Crystal	Space group	System	Theory	Remark	Volume [Å³/atom]	measured
Ti5CoZn4	P4/mmm	-	r2SCAN meta-GGA	-	15	-
La2Ta2O7F2	C2/m	-	r2SCAN meta-GGA	-	14	-
sodium neptunium fluoride NaNp<sub>2</sub>F<sub>9</sub>	No. 62	-	r²SCAN+U	-	14	volume 14.08 Å³/atom (diffraction)
A15 Mo<sub>3</sub>Ir	-	-	DFT (PBEsol)	-	15	-
PbNd2S4	No. 122	-	HSE06 hybrid DFT	-	23	-
RbKSe	P42/mmc	-	MS-B86bl	-	44	-
Y<sub>2</sub>HfTi<sub>3</sub>Ir<sub>4</sub> intermetallic	No. 21	-	DFT-LDA	-	19	-
A15 V<sub>3</sub>Au	-	uniaxial [110] strain of +1%	CHGNet 0.3.0 (machine-learned potential)	-	15	unstrained V3Au (Pm-3m): volume 15.57 Å³/atom (diffraction)
zirconium tungstate	No. 164	-	r²SCAN+rVV10	-	15	ZrW2O8 (P213): volume 17.44 Å³/atom (diffraction)
Cr<sub>2</sub>Pt<sub>4</sub>NiPd intermetallic	No. 139	-	HSE03	-	14	-
Ca<sub>4</sub>Mn<sub>3</sub>Zn intermetallic	No. 25	P = 4.5 GPa	r2SCAN meta-GGA	-	24	-
Ba<sub>2</sub>ZnSi<sub>2</sub>O<sub>7</sub>	No. 15	-	BLYP	-	16	volume 14.81 Å³/atom (293 K, diffraction)
Cr3Si-type triniobium aluminide	-	-	r2SCAN meta-GGA	-	17	-
Ga1.5Sb0.5O3	C2/m	random alloy	r2SCAN meta-GGA	The cell didn't keep the structure that is given, since its atoms moved up to 1.4 Å from their sites, so its values are those of a distorted form	12	-
Rb4U3O10	Cmmm	-	r²SCAN+U	-	17	-
In<sub>2</sub>Ga<sub>2</sub>Sn intermetallic	No. 12	-	r2SCAN meta-GGA	-	24	-
Fr2NaSbF6	Fm-3m	-	r2SCAN meta-GGA	-	19	-
Mn<sub>2</sub>Pt<sub>5</sub>Ga intermetallic	No. 55	-	r2SCAN meta-GGA	-	15	-
SrMgZn2H4F4	Cmmm	-	r2SCAN meta-GGA	-	12	-
La4Mo2O11	P42/n	-	r2SCAN meta-GGA	-	14	-
Ca<sub>2</sub>LaCo<sub>4</sub>Ga<sub>2</sub> intermetallic	No. 12	-	r2SCAN meta-GGA	-	19	-
yttrium nickel sulfide Y<sub>5</sub>NiS<sub>4</sub>	No. 87	-	r2SCAN meta-GGA	-	21	-
barium tin tetrafluoride	No. 38	-	SevenNet-0 (machine-learned potential)	-	20	-
MnNiPt<sub>6</sub> intermetallic	No. 139	-	MACE-MPA-0 (machine-learned potential)	-	15	-
Zn2AsI	I-42d	-	r²SCAN+D3(BJ)	-	27	-
yttrium aluminum nitride YAl<sub>3</sub>N<sub>4</sub>	No. 8	-	r²SCAN+rVV10	-	12	-
LuIrAl intermetallic	No. 189	-	HSE12s+SOC	-	18	-
scandium indium oxide Sc<sub>3</sub>InO	No. 47	-	r2SCAN meta-GGA	-	18	-
titanium tantalum antimonide Ti<sub>2</sub>TaSb	No. 40	-	r2SCAN meta-GGA	-	18	-
scandium tantalum niobium oxide Sc<sub>4</sub>TaNb<sub>3</sub>O<sub>16</sub>	No. 25	-	DFT (PBEsol)	-	12	-
scandium selenide ScSe<sub>3</sub>	No. 63	-	optB86b-vdW	-	21	-
MnAg<sub>3</sub> intermetallic	No. 129	-	r2SCAN meta-GGA	-	17	-